UMoO4 (space group Cmmm) by r²SCAN+U -> enthalpy of formation -2.86 eV per atom
P2S2Se (space group R-3m) by r²SCAN+D3(BJ) -> volume per atom 18.9 A^3/atom
intermetallic Mg2ZrPd (space group Cmcm) by DFT (r2SCAN) -> 4d-projected electron count per Zr site in the occupied bands 3.3, band center ε_4d − E_F of occupied Zr states -1.70 eV, 4d-projected electron count per Pd site in the occupied bands 9.4, band center ε_4d − E_F of occupied Pd states -3.81 eV
Na2B29 (sodium boride) (space group Imm2) by DFT (r2SCAN) -> lightness in the CIE L*a*b* color space 57, a* coordinate in CIELAB color space -2, CIELAB b* (+ yellow, − blue) -3, C*_ab 3
C17H11Cl2N3O (space group P-1) by r²SCAN+rVV10 -> mean net atomic charge of C from Bader analysis 0.21 e, mean net atomic charge of H from Bader analysis 0.10 e, mean net atomic charge of O from Bader analysis -1.17 e, mean net atomic charge of N from Bader analysis -0.98 e, mean net atomic charge of Cl from Bader analysis -0.24 e
CrHfCN (space group I-4m2) by GAM -> density of states within about 0.4 eV of the Fermi energy 0.344 states/eV per atom, spin polarization near the Fermi level 57.52 %, maximum local spin moment 2.973 μ_B
LaCoGe (lanthanum cobalt germanide) (space group P4/nmm) by DFT (PBEsol) -> volume per atom 19.8 A^3/atom [experimental value: volume = 20.60 Å³/atom (diffraction)]
Ag2O3 (space group Fdd2), self-trapped hole by DFT (r2SCAN) (remark: no self-trapped carrier was found) -> polaron binding energy 0.00 eV
inverse spinel nickel(II) aluminate (space group P4122), at 300 kelvin by r²SCAN+U -> κ_ph ∥ a 36 W/(m K), κ_L along b 36 W/(m K), κ_lat (c axis) 38 W/(m K)
AgAlP2Se5S (space group P1) by r²SCAN+D3(BJ) -> softest optical mode frequency at q = 0 (negative if unstable) 39.54 cm-1
orthorhombic dicalcium germanide, electron transport by HSE06 + spin-orbit coupling -> peak thermoelectric power factor per relaxation time at 300 K 9.1 ×10¹⁰ W/(m K² s), peak thermoelectric power factor per relaxation time at 600 K 28 ×10¹⁰ W/(m K² s), peak thermoelectric power factor per relaxation time at 900 K 51 ×10¹⁰ W/(m K² s)
AlTi3Si3O12N (space group R3) by DD-RSH-CAM -> computed minimum direct energy gap less the fundamental gap with the dielectric-dependent range-separated hybrid DD-RSH-CAM 0.00 eV
In3TeBr7 (space group Cm) by r²SCAN+rVV10 -> computed E_g (1L) 2.32 eV, computed E_g (monolayer, with SOC) 2.14 eV
intermetallic NbFe6Al5 (space group Immm) by DFT (r2SCAN) -> maximum spin moment within an atomic sphere 2.10 μ_B, E(best non-AM order) − E(best AM order) -117 meV per magnetic atom
In2SiTe (space group I-42d), positive charge carriers (holes) by r²SCAN + spin-orbit coupling (remark: The undoped crystal's own electrons and holes change the coefficient by 10 μV/K or more up to 10¹⁸ per cm³ at 900 K, and the second set's often at heavier doping and lower temperature too. Those values hang on the gap, and on giving electrons and holes the same relaxation time. r2SCAN usually makes a gap too narrow. HSE06 gives these bands a gap of 0.98 eV) -> Seebeck coefficient α for a doping density of 1e+18/cm³ at 600 K 548 μV/K, Seebeck coefficient α for a doping density of 1e+19/cm³ at 600 K 355 μV/K, Seebeck coefficient α for a doping density of 1e+20/cm³ at 600 K 186 μV/K, Seebeck coefficient α for a doping density of 1e+21/cm³ at 600 K 74 μV/K
CdPbF6 (cadmium lead fluoride) (space group R-3) by HSE06+BSE -> lowest direct exciton binding energy 1.322 eV, optical gap (lowest bright exciton) 3.471 eV, refractive index at λ = 589 nm from the Bethe–Salpeter equation 1.699
Mg2CoBr6 (magnesium cobalt bromide) (space group P-31m) by hybrid DFT (HSE06) -> computed E_gap 3.86 eV
TiVSn2S8 (titanium vanadium tin sulfide) (space group P2/m), nanosheet, number of layers: 1 by PBEsol+DMFT -> largest local d moment surviving at long times in the paramagnet 0.930 μ_B, maximum equal-time d-shell moment 1.858 μ_B, quasiparticle mass enhancement factor m*/m_b 1.793
WMn4Al (space group F-43m) by DFT (r2SCAN) (remark: metallic, and in good metals electrons carry most of the heat) -> B/G 1.65, longitudinal acoustic velocity 5.58 km s⁻¹, transverse acoustic velocity 3.23 km s⁻¹, average sound velocity 3.59 km s⁻¹, Debye temperature θ_D 458 K, minimal lattice thermal conductivity (k_min) 1.2 W/(m K)
intermetallic CaMg2Co9 (space group R-3m) by DFT (r2SCAN) -> elastic stiffness C11 164 GPa, elastic stiffness C12 78.0 GPa, elastic stiffness C13 97.4 GPa, elastic stiffness C33 234 GPa, elastic stiffness C44 62.5 GPa, elastic stiffness C14 16.7 GPa
Ca4Ir0.25Pt0.75O6 (space group R-3c), random alloy by DFT (r2SCAN) -> mixing energy 0.4 meV atom⁻¹, solid-solution interaction parameter W 0.026 eV per shared site, net magnetic spin moment μ_spin 0.02 μB per atom, mass per unit volume 5.33 g/cm^3, relative volume deviation from Vegard's law 0.0 %
a-Ga–O (40 at.% Ga and 60 at.% O), Fe_Ga center, arithmetic mean over sites by hybrid DFT (HSE06) (remark: this method missed its lab check; a learned potential made the glass; only 1 of 6 sites gave a value) -> unrelaxed charge transition level from E_VBM, -2 → -1 in the -2 geometry 2.42 eV, energy separation from the vertical -2 → -1 level up to the conduction band edge 1.45 eV
NaNi(CO3)2 (space group R-3) by r²SCAN+U -> EFG asymmetry parameter η at the C site 0.00, EFG tensor eigenvalue V_zz for O 10.5 ×10²¹ V/m², EFG asymmetry parameter η at the O site 0.47, unsigned quadrupole coupling constant (QCC) of O 6.48 MHz, highest NQR transition frequency for O 1.87 MHz
hafnium(III) nitride (space group P63/mmc) by DFT (r2SCAN) -> unsigned quadrupole coupling constant (QCC) of N 0.859 MHz, highest NQR transition frequency for N 0.644 MHz
Ba6TeSe3S2 (space group C2/m), at 600 kelvin by r²SCAN+rVV10 -> upper cut-off frequency enclosing 50% of the integrated spectral thermal conductivity κ(ω) for 100 nm grains 45 cm-1, upper cut-off frequency enclosing 90% of the integrated spectral thermal conductivity κ(ω) for 100 nm grains 86 cm-1
Tl2Sr2NpO6 (thallium strontium neptunium oxide) (space group C2/m) by hybrid DFT (HSE06) -> computed direct gap E_g^dir 3.55 eV
C38-type manganese aluminum germanide, In_Ge center, 1 of 8 replaced by hybrid DFT (HSE06) -> density of states within about 0.4 eV of the Fermi energy 0.281 states/eV per atom, spin polarization near the Fermi level -14.68 %, net spin magnetization integrated over the cell 28.82 μ_B, maximum local spin moment 3.904 μ_B
HfTaMoO6 (hafnium tantalum molybdenum oxide) (space group P-31c), at 600 kelvin by r²SCAN+U -> κ_L ∥ a (within one 100 nm grain) 4.1 W/(m K), lattice thermal conductivity κ_L of an individual 100 nm crystallite along the b axis 4.1 W/(m K), intragrain lattice thermal conductivity along c for a grain size of 100 nm 3.0 W/(m K)
ZrOS (space group P213), (111) surface, ending in 3 O over Zr, from the bulk band edges by DFT (r2SCAN) -> surface EA 3.49 eV
YFe2Br8 (yttrium iron bromide) (space group Cm) by r²SCAN+U+rVV10 -> convex hull distance ΔE_hull 88 meV atom⁻¹, mass per unit volume 3.99 g/cm^3
C22H22MnN8O6S2 (space group P-1) by r²SCAN+rVV10 -> elastic stiffness C11 17.9 GPa, elastic stiffness C12 7.1 GPa, elastic stiffness C13 10.2 GPa, elastic stiffness C22 29.7 GPa, elastic stiffness C23 13.7 GPa, elastic stiffness C33 29.6 GPa
NaMg2AlS4 (sodium magnesium aluminum sulfide) (space group I-42m) by r²SCAN+D3(BJ) -> computed E_gap 4.14 eV